compound & symmetry & case & theory & remark & result & measured \\
\hline
Na2MnFeO4 & P2/m & - & r2SCAN+U & - & hole mass (along b) 0.73 m_e; hole mass (along a) 1.7 m_e & - \\
Ca2Cu2Al & Immm, #71 & - & r2SCAN & - & volume 21.1 Å³ per atom & - \\
Ni3In2Te2 & R-3m & - & r2SCAN & - & interband ε2 (0.5 eV) 47; interband ε2 (0.75 eV) 34; interband ε2 (1 eV) 24; interband ε2 (1.25 eV) 19; interband ε2 (1.5 eV) 17; interband ε2 (2 eV) 17 & - \\
NbNi2B2 & I4/mmm, #139 & - & r2SCAN & - & shear modulus 177 GPa; Young's modulus 440 GPa; Poisson ratio 0.24; density 7.98 g/cm³; hydrostatic bulk modulus 284 GPa; universal anisotropy index 0.20 & - \\
La2Cu3ZnGa4 & P-4m2 & - & r2SCAN & - & absorption of a small sphere in water (400 to 700 nm) 20 μm²/μm³; absorption of a small sphere in water (700 to 1350 nm) 6.2 μm²/μm³ & - \\
Ba2Bi2CuZnF14 & C2/c & - & r2SCAN+U & - & energy above hull 51 meV/atom; density 5.93 g/cm³; formation energy with spin-orbit coupling -2.903 eV/atom & - \\
CaNbF7 & P21/m, #11 & - & r2SCAN & - & calculated least direct gap 5.31 eV & - \\
KNa2YSi6O15 & Imma & Na on K's site & r2SCAN with HSE06 band edges & - & zero phonon line (electron capture at charge +1) 5.43 eV; relaxation energy (electron capture at charge +1) 1.57 eV; mean phonon energy (electron capture at charge +1) 78 meV; lower bound on the Huang Rhys factor (electron capture at charge +1) 20.2; classical barrier to nonradiative capture (electron capture at charge +1) 2.39 eV; emission peak if radiative (electron capture at charge +1) 3.87 eV & - \\
Y6Rh2AuTe3 & C2/m, #12 & - & r2SCAN+rVV10 & - & electrons per atom (filled shells, Te 5s) 1.7; band centre from the Fermi level (filled shells, Te 5s) -11.86 eV; electrons per atom (filled shells, Te 5p) 4.6; band centre from the Fermi level (filled shells, Te 5p) -3.44 eV & - \\
LiDyO2 & P21/c, #14 & - & r2SCAN & - & field gradient Vzz (Li) 0.37 ×10²¹ V/m²; field gradient's asymmetry (Li) 0.85; quadrupole coupling size (Li) 0.358 MHz; highest NQR line (Li) 0.199 MHz & - \\
C4H6O7Sr & P21, #4 & - & HSE06 & - & electronic permittivity 2.40; refractive index 1.55; birefringence 0.027; reflectance below the gap 0.047; electronic polarisability 13.4 Å³ per formula unit & - \\
Hg3O2Cl2 & P21/c, #14 & - & r2SCAN & - & shear modulus 14.3 GPa; Young's modulus 39.7 GPa; Poisson ratio 0.39; density 8.43 g/cm³; hydrostatic bulk modulus 60.1 GPa; universal anisotropy index 0.66 & density 8.53 g/cm³ (black monoclinic) \\
Ag2SiTeSe2 & Cmc21, #36 & - & SevenNet-0+D3(BJ) (machine-learned potential) & doubtful: it relaxed to a cell whose proportions differ from the given one's by over 8% & elastic Debye temperature 135.7 K & - \\
AgHfVO5 & C2/c & electrons & HSE06 + SOC & - & Seebeck coefficient at 600 K (doping 1e+18 per cm³) -698 μV/K; Seebeck coefficient at 600 K (doping 1e+19 per cm³) -500 μV/K; Seebeck coefficient at 600 K (doping 1e+20 per cm³) -307 μV/K; Seebeck coefficient at 600 K (doping 1e+21 per cm³) -134 μV/K & - \\
Si & Ia-3 & -1% biaxial strain in the (001) plane & r2SCAN & metallic, and in good metals electrons carry most of the heat; the lattice part leaves out scattering by electrons, so may be too high & lowest optical phonon at the zone centre (negative if imaginary) 173.4 cm⁻¹; mean lattice thermal conductivity at 300 K 32.00 W/(m K); mean lattice thermal conductivity at 300 K with a single isotope of each element 32.97 W/(m K) & unstrained Si (Ia-3): thermal conductivity 20 W/(m K) (polycrystal, 300 K, measured total) \\
ordered In0.6Al0.4As0.6Sb0.4 & R3m, #160 & +1.5% biaxial strain in the (10-10) plane & MACE-MPA-0 (machine-learned potential) & - & lowest optical phonon at the zone centre (negative if imaginary) 25.87 cm⁻¹ & - \\
Ag5VO4F2 & Amm2 & electrons & HSE06 + SOC & - & Seebeck coefficient at 600 K (doping 1e+18 per cm³) -617 μV/K; Seebeck coefficient at 600 K (doping 1e+19 per cm³) -420 μV/K; Seebeck coefficient at 600 K (doping 1e+20 per cm³) -226 μV/K; Seebeck coefficient at 600 K (doping 1e+21 per cm³) -68 μV/K & - \\
Ba2CaFeO6 & Fm-3m, #225 & (1 1 0) slab, 11.5 Å film & PBEsol+DMFT & - & largest lasting moment of a d shell in the paramagnet 2.762 μB; largest instantaneous moment of a d shell 3.047 μB & - \\
Pd14AlSi & P4/mmm, #123 & - & r2SCAN & - & bulk modulus 184 GPa & - \\
GdCo3B2 & P6/mmm, #191 & - & r2SCAN & - & elastic constant (C11) 393 GPa; elastic constant (C12) 98.6 GPa; elastic constant (C13) 129 GPa; elastic constant (C33) 329 GPa; elastic constant (C44) 138 GPa & - \\
ordered SrSe0.8Te0.2 & Immm, #71 & +3.6% uniaxial strain along [001] & r2SCAN & - & lattice constant a 4.427 Å; lattice constant b 6.356 Å; lattice constant c 23.31 Å; density 4.463 g/cm³; mean distance to the nearest neighbour 3.162 Å; shortest distance from Te to its first shell of neighbours 3.178 Å & - \\
tetragonal tantalum metal & P42/mnm, #136 & - & PBEsol & - & shear modulus 62 GPa; Young's modulus 170 GPa & Ta (Im-3m): shear modulus 68.9 GPa (293 K, isotropic aggregate); Ta (P42/mnm): Young's modulus 188 GPa (film, nanoindentation) \\
RbGe3As3 & Pnma, #62 & Si(As), site 4c at 0.04 0.25 0.87, in the growth that favours it most & r2SCAN+rVV10 with HSE06 band edges & - & formation energy with Fermi level at valence band top (charge 0) 1.31 eV; formation energy with Fermi level at valence band top (charge -1) 1.37 eV & - \\
Li2Fe(HPO4)(PO4) & P21, #4 & - & r2SCAN+U & - & hole mass (at 12° from [101]) 2.0 m_e; hole mass (at 13° from [10−1]) 7.2 m_e; hole mass (along b) 11 m_e & - \\